First-principles data

compound  symmetry  case  functional  result  experiment
NaP  P2_1/c  -  HSE06  calculated minimum direct band gap 1.57 eV  -
PbO  Ibam  -  r2SCAN+rVV10  shear modulus 15 GPa; Young's modulus 38 GPa  -
Np2Cs2O7  C2/m  -  r2SCAN  formation enthalpy -2.85 eV per atom  -
Ca3Y2Te6  R-3m  -  r2SCAN+rVV10  exfoliation energy (E_exf) 15.5 meV Å⁻²  -
B1 KBr  -  -  GW (G0W0 from LDA)  calculated band gap 7.00 eV  band gap 7.5 eV (rock-salt, approximate)
YOF  P2_1/c  treated as non-magnetic  r2SCANh  calculated minimum direct band gap 6.58 eV; ρ 4.86 g/cc  YOF (R-3m): band gap 7.2 eV (powder); YOF (phase not stated): density 5.18 g/cm³
AgKS  Pnma  -  r2SCAN  ρ 3.13 g/cc; energy relative to competing phases -35 meV/atom; atomization energy per atom 3.03 eV per atom  -
TaReTe2  P-6  -  r2SCAN+rVV10  formation enthalpy -0.20 eV per atom  -
Rb2CoMnSe4  C2  -  r2SCAN  ρ 4.18 g/cc; energy relative to competing phases 18 meV/atom; atomization energy per atom 3.37 eV per atom  -
InSc2YN4  P2/m  -  PBEsol  hole effective mass (harmonic mean over directions) 0.397 m_e  -
AgGaSe2  P-4m2  element: Ag  a learned potential, harmonic, on a structure that the potential relaxed and DFT didn't  frequency of the softest zone-centre optic mode with a machine-learning interatomic potential (negative when imaginary) 39 1/cm; highest Γ-point phonon frequency without LO-TO splitting (machine-learning potential) 280 1/cm; lowest cell-doubling zone-boundary phonon frequency (MLIP, imaginary modes shown as negative) 25 1/cm; imaginary soft-mode frequency from an ML potential (most negative value, 0 if none) 0 1/cm; maximum phonon frequency (machine-learning potential) 299 1/cm; average vibrational frequency calculated with a machine-learned force field 144 1/cm  AgGaSe2 (I-42d): highest zone-centre phonon 252 cm⁻¹ (by infrared spectroscopy)
PTeO4F  Ima2  -  G0W0 with spin-orbit coupling  calculated band gap 6.32 eV  -
RbTe  Pbam  -  r2SCAN+rVV10  shear modulus 11 GPa; Young's modulus 27 GPa  -
Bi2GeSe4  R3m  -  r2SCAN with spin-orbit coupling  E_g (r2SCAN+SOC) 0.00 eV; r2SCAN topological gap 0.00 eV  -
Cd3As2O8  P-1  -  r2SCAN  ρ 5.52 g/cc; energy relative to competing phases 10 meV/atom; atomization energy per atom 3.86 eV per atom  -
rhombohedral Al4C3  R-3m  under biaxial strain of +1% in the (0001) plane  PBE+D3(BJ)  strain energy 3.054 meV/atom; average in-plane stress (σ_xx + σ_yy)/2 (tensile > 0) 4.254 GPa  -